{"formula": "orthorhombic PbCuVO4(OH)", "sg": "Pnma", "xc": "r2SCAN meta-GGA", "compression modulus [GPa]": 81}
{"formula": "orthorhombic Y3RhAg2", "sg": "Cmmm", "xc": "r2SCAN meta-GGA", "mean atomic volume [A^3/atom]": 22}
{"formula": "orthorhombic LaMg7Zn5", "sg": "Imm2", "xc": "r2SCAN meta-GGA", "electron-phonon coupling parameter λep": 0.25, "relative contribution of the three lowest phonon branches to λ [%]": 18, "superconducting critical temperature Tc [K]": 0.00, "anisotropic superconducting transition temperature [K]": 0.00, "electronic specific heat coefficient γ including electron-phonon enhancement [mJ/(K² mol of formula units)]": 10, "total DOS at the Fermi level (both spins) [per eV per atom]": 0.27}
{"formula": "tetragonal Sr2IrPd3Sb4", "sg": "P-4m2", "xc": "r2SCAN meta-GGA", "plasma frequency [eV]": 3.88, "rms electron group velocity at EF [×10⁵ m/s]": 5.04, "interconnect figure of merit ρλ [×10⁻¹⁶ Ω m²]": 18.0, "minimum plasma frequency [eV]": 1.53, "largest principal plasma frequency [eV]": 4.63, "ρλ along the most favorable axis [×10⁻¹⁶ Ω m²]": 12.7}
{"formula": "Sc3FeAg", "sg": "P21/m", "xc": "r2SCAN meta-GGA", "Fe magnetic moment [μB]": 2.24, "Ag magnetic moment [μB]": -0.03}
{"formula": "trigonal GaPO4(0001)/rhombohedral KPrTe2(0001) junction", "xc": "r2SCAN+rVV10 with HSE06 band edges", "remark": "4f levels left out", "VBO (GaPO4 relative to KPrTe2) [eV]": -2.10, "CBO (GaPO4 relative to KPrTe2) [eV]": 3.01}
{"formula": "PtZn3", "case": "thin film exposing the (100) face, about 8 Å thick, with Pd for the outermost Pt", "xc": "HSE06 hybrid DFT", "remark": "doubtful", "work function [eV]": 4.4}
{"formula": "orthorhombic BaNiGa3", "sg": "Cmcm", "xc": "r2SCAN meta-GGA", "5d-projected local density of states at the Fermi level per eV per barium atom": 0.50, "3d-projected local density of states at the Fermi level per eV per nickel atom": 0.52, "4s-projected local density of states at the Fermi level per eV per gallium atom": 0.045, "4p-projected local density of states at the Fermi level per eV per gallium atom": 0.41}
{"formula": "CrRuZn", "sg": "I4mm", "xc": "r2SCAN meta-GGA", "compression modulus [GPa]": 170}
{"formula": "Sr2BiNbO6", "sg": "Pn-3", "xc": "r2SCAN meta-GGA", "distance to the convex hull [meV per atom]": 78, "cohesive energy (E_coh) [eV per atom]": 5.59, "crystal density [g/cm^3]": 6.38, "ΔHf (incl. SOC) [eV per atom]": -2.604}
{"formula": "tetragonal Hf2Si2SeS", "sg": "P4mm", "case": "on the lattice of Hf2Ge2SeS", "xc": "PET-OMAD-S (machine-learned potential)", "lowest ω_opt(Γ) (< 0 if imaginary) [1/cm]": 89.79}
{"formula": "cubic ZrN(100)/cubic V(100) interface, lattice match 3", "xc": "r2SCAN+rVV10", "work of separation [J m⁻²]": 3.36, "closest atomic contact across the interface [Å]": 2.04, "contact potential difference Φ(ZrN) − Φ(V) [eV]": -1.79}
{"formula": "orthorhombic CsH", "sg": "Cmcm", "experiment": "CsH (Fm-3m): volume 32.40 Å³/atom (diffraction)", "xc": "r2SCAN+rVV10", "mean atomic volume [A^3/atom]": 28}
{"formula": "rhombohedral AlF3(01-12)/tetragonal HfO2(100) junction", "xc": "r2SCAN+rVV10 with HSE06 band edges", "VBO (AlF3 relative to HfO2) [eV]": -7.02, "CBO (AlF3 relative to HfO2) [eV]": -2.58}
{"formula": "orthorhombic Sc7Cu2Te2", "sg": "Imm2", "xc": "r2SCAN meta-GGA", "plasma frequency [eV]": 2.19, "rms electron group velocity at EF [×10⁵ m/s]": 2.33, "interconnect figure of merit ρλ [×10⁻¹⁶ Ω m²]": 25.9, "minimum plasma frequency [eV]": 1.07, "largest principal plasma frequency [eV]": 3.46, "ρλ along the most favorable axis [×10⁻¹⁶ Ω m²]": 11.3}
{"formula": "monoclinic Rb3BS3", "sg": "P2_1/c", "xc": "r2SCAN meta-GGA", "compression modulus [GPa]": 17}
{"formula": "trigonal Ti6Nb2Mo", "sg": "P-3m1", "xc": "r2SCAN + SOC", "MAE per unit volume [MJ/m³]": 0.15, "MCA energy [meV per magnetic atom]": 0.036, "magnetic anisotropy field HK [T]": 1.0, "κ (magnetic hardness)": 1.17, "theoretical limit of the magnetic energy product (BH)_max [kJ/m³]": 27, "total spin magnetisation (μ₀M_spin) [T]": 0.37}
{"formula": "Y2Bi", "sg": "P4/nmm", "xc": "r2SCAN+rVV10", "Y–Bi nearest-neighbor distance [Å]": 3.17, "minimum Y–Y interatomic distance [Å]": 3.20}
{"formula": "m-ZrO2", "case": "defect pair of interstitial O and a Ti substitutional on Zr", "xc": "r2SCAN meta-GGA", "metastable E(0/-) - E_VBM [eV]": 1.82, "metastable E(-/2-) - E_VBM [eV]": 1.29}
{"formula": "rhombohedral RbSnSb", "sg": "R3m", "xc": "r2SCAN+rVV10", "mean atomic volume [A^3/atom]": 38}
{"formula": "InVO4-III", "experiment": "bulk modulus 69 GPa (powder, synchrotron X-ray diffraction in a diamond-anvil cell)", "xc": "optB86b-vdW, Reuss's bound, as under hydrostatic pressure", "compression modulus [GPa]": 74}
{"formula": "KIrO4", "sg": "I41/amd", "xc": "r2SCAN meta-GGA", "crystal density [g/cm^3]": 4.48, "decomposition energy (negative if stable) [meV per atom]": 146, "cohesive energy (E_coh) [eV per atom]": 4.10}
{"formula": "monoclinic CaIrZnSn", "sg": "C2/m", "xc": "r2SCAN meta-GGA", "ε2^inter(0.5 eV)": 49, "ε2^inter(0.75 eV)": 29, "ε2^inter(1 eV)": 27, "ε2^inter(1.25 eV)": 24, "ε2^inter(1.5 eV)": 23, "ε2^inter(2 eV)": 10}
{"formula": "MgPb2S3", "sg": "Immm", "xc": "TASK", "calculated E_gap [eV]": 1.6}